{"formula": "tetragonal CdZn2Se3", "sg": "I-4m2, no. 119", "xc": "PBEsol", "elastic constant C33 [GPa]": 80.55, "elastic constant C44 [GPa]": 30.81, "Poisson's ratio (Hill average)": 0.332, "longitudinal speed of sound in a polycrystal [km/s]": 4.061, "transverse speed of sound in a polycrystal [km/s]": 2.038, "elastic Debye temperature [K]": 235.1}
{"formula": "monoclinic vanadium dioxyfluoride", "sg": "Cm, no. 8", "xc": "r2SCAN+U+rVV10", "energy of formation [eV/atom]": -2.37}
{"formula": "Sn2IF3", "sg": "Cmcm", "xc": "r²SCAN", "density [g/cm³]": 5.06, "energy above competing phases [meV/atom]": -6, "cohesive energy [eV/atom]": 3.68}
{"formula": "monoclinic Mn5CrO8", "sg": "C2/m, no. 12", "xc": "r2SCAN+U", "remark": "the magnetic order is undecided", "net moment [μB/atom]": 0.00}
{"formula": "tetragonal LuCo5Pt4", "sg": "I4/mmm, no. 139", "case": "double counting: fixed, kelvin: 600", "xc": "PBEsol+DMFT at 600 K with a fixed double counting, paramagnetic", "paramagnet's gap by DMFT [eV]": 0.0, "mass enhancement by DMFT": 3.8, "electronic heat capacity coefficient γ by DMFT, per formula unit [mJ/(mol K²)]": 270.8, "paramagnet's largest lasting local moment along one axis by DMFT [μB]": 1.4, "largest instantaneous local moment along one axis by DMFT [μB]": 1.82}
{"formula": "monoclinic CdGaSiN3", "sg": "Cc, no. 9", "xc": "HSEsol", "calculated band gap [eV]": 3.06}
{"formula": "tetragonal SrAg2Sn2", "sg": "I4/mmm, no. 139", "xc": "LDA", "density of states within about 0.2 eV of the Fermi level [states/eV per atom]": 0.315}
{"formula": "tetragonal BaCu2S2", "sg": "I4/mmm, no. 139", "xc": "PBE", "volume [Å³/atom]": 19.4, "expt.": "BaCu2S2 (Pnma): volume 19.67 Å³/atom (diffraction)"}
{"formula": "triclinic Fe(OH)2Cl·H2O", "sg": "P1, no. 1", "xc": "r2SCAN+rVV10", "density [g/cm³]": 2.73, "energy above competing phases [meV/atom]": 44, "cohesive energy [eV/atom]": 3.85}
{"formula": "fcc Ca", "sg": "Fm-3m", "case": "-4.5% biaxial strain in the (001) plane, other dimensions held", "xc": "r²SCAN", "density of states within about 0.2 eV of the Fermi level [states/eV per atom]": 1.149, "mean Fermi velocity [10⁵ m/s]": 4.108, "Drude plasma energy (mean over directions) [eV]": 4.351, "Drude plasma energy (in the basal plane) [eV]": 4.379, "Drude plasma energy (along c) [eV]": 4.295, "resistivity times mean free path, ρλ (mean over directions) [10⁻¹⁶ Ω m²]": 12.92}
{"formula": "NiAs-type PtSb(10-10) slab", "sg": "P63/mmc, no. 194", "case": "film thickness 11.0 Å", "xc": "PBE", "density of states within about 0.2 eV of the Fermi level [states/eV per atom]": 0.455}
{"formula": "anatase titania", "sg": "I41/amd, no. 141", "xc": "PBE", "hole mass (harmonic mean over directions) [m_e]": 1.492, "expt.": "hole mass 0.8 m_e (anatase, 298 K)"}
{"formula": "BaSi2", "sg": "P6/mmm", "case": "(11-20) surface, 6.1 Å film", "xc": "LDA", "density of states within about 0.2 eV of the Fermi level [states/eV per atom]": 0.479}
{"formula": "Hg2CdO3", "sg": "Cmcm", "xc": "r2SCAN+rVV10", "net moment [μB/atom]": 0.00}
{"formula": "trigonal ordered ZnS0.5Se0.5", "sg": "P3m1, no. 156", "xc": "PBE", "calculated smallest direct gap [eV]": 1.656}
{"formula": "AgBi3S5", "sg": "C2/m", "xc": "HSE06", "calculated band gap [eV]": 1.07, "expt.": "band gap 0.6 eV (polycrystal, 295 K, diffuse reflectance absorption edge)"}
{"formula": "tetragonal Li2CuP2", "sg": "P4/mbm, no. 127", "xc": "r²SCAN", "density [g/cm³]": 3.22, "energy above competing phases [meV/atom]": 46, "cohesive energy [eV/atom]": 3.29, "states at Fermi level [per eV per atom]": 0.25}
{"formula": "KGa3", "sg": "I-4m2", "xc": "PBE", "volume [Å³/atom]": 25.1, "expt.": "volume 24.30 Å³/atom (diffraction)"}
{"formula": "hexagonal potassium nonachlorodimolybdate(III)", "sg": "P63/m, no. 176", "xc": "r2SCAN+rVV10", "largest atomic moment [μB]": 1.61, "magnetisation [T]": 0.00, "lead of parallel spins over the best other order [meV per magnetic atom]": -164}
{"formula": "rutile MgF2", "sg": "P42/mnm", "xc": "optB88-vdW", "calculated band gap [eV]": 6.71, "expt.": "band gap 12.4 eV (reflectance)"}
{"formula": "LiCrSi2O6", "sg": "C2/c", "xc": "r2SCAN+rVV10", "calculated band gap [eV]": 3.32}
{"formula": "rhombohedral Li2MnCl4", "sg": "R3m, no. 160", "xc": "r2SCAN+U+rVV10", "density [g/cm³]": 2.47, "energy above competing phases [meV/atom]": 22}
{"formula": "Heusler ZrCu2Al", "sg": "Fm-3m", "xc": "r²SCAN", "density of states within about 0.2 eV of the Fermi level [states/eV per atom]": 0.296, "mean Fermi velocity [10⁵ m/s]": 7.581}
{"formula": "hexagonal ordered LuIn0.5Ga0.5O3", "sg": "P-6m2, no. 187", "xc": "PBE", "hole mass (harmonic mean over directions) [m_e]": 1.183}
{"formula": "TaNb2O3", "sg": "P42/mmc", "xc": "r²SCAN", "energy of formation [eV/atom]": -2.20}
{"formula": "trigonal AlYO3", "sg": "P3m1, no. 156", "xc": "PBEsol", "elastic constant C13 [GPa]": 64.76, "elastic constant C33 [GPa]": 77.76, "elastic constant C44 [GPa]": 56.11, "Poisson's ratio (Hill average)": 0.349, "longitudinal speed of sound in a polycrystal [km/s]": 5.652, "transverse speed of sound in a polycrystal [km/s]": 2.723, "expt.": "AlYO3 (Pnma): longitudinal speed of sound 8.127 km/s (isotropic value from measured K); AlYO3 (perovskite structure, Pnma): transverse speed of sound 4.57 km/s (polycrystal)"}
{"formula": "orthorhombic ordered BaAlGe0.5Si0.5", "sg": "Pmm2, no. 25", "xc": "r²SCAN", "net moment [μB/atom]": 0.00}
{"formula": "rhombohedral ordered SnS1.75Se0.25", "sg": "R3m, no. 160", "case": "point defect S(i)⁰, 24-atom host supercell, chemical potentials taken from the elemental phases", "xc": "PET-MAD-S 1.6 (machine-learned potential)", "defect formation energy [eV]": 1.51}
{"formula": "hexagonal ordered W0.5Mo0.5C", "sg": "P-6m2, no. 187", "xc": "r²SCAN", "resistivity from phonons at 300 K (in the basal plane) [μΩ cm]": 9.593, "resistivity from phonons at 300 K (along c) [μΩ cm]": 11.70, "electron-phonon coupling constant λ": 0.170, "electrons' mean free path at 300 K [nm]": 23.04}
{"formula": "ZrPtGe", "sg": "F-43m", "xc": "r²SCAN", "volume [Å³/atom]": 19.6, "expt.": "ZrPtGe (Pnma): volume 16.91 Å³/atom (295 K, diffraction)"}
{"formula": "AlInAs2 on −1%-strained Ga3InAs4 (cation first, with Si–Si pairs)", "xc": "VASP (LAK)", "remark": "positive if it keeps its carrier in the second material", "valence band offset [eV]": 0.645, "conduction band offset [eV]": 0.0865}
{"formula": "tetragonal Ga2InN3", "sg": "I-4m2, no. 119", "xc": "PBEsol", "lowest optical phonon at the zone centre (negative if imaginary) [cm⁻¹]": 121.5, "mean lattice thermal conductivity at 300 K [W/(m K)]": 82.45, "lattice thermal conductivity across the c axis at 300 K [W/(m K)]": 95.89, "mean lattice thermal conductivity at 300 K with a single isotope of each element [W/(m K)]": 91.48}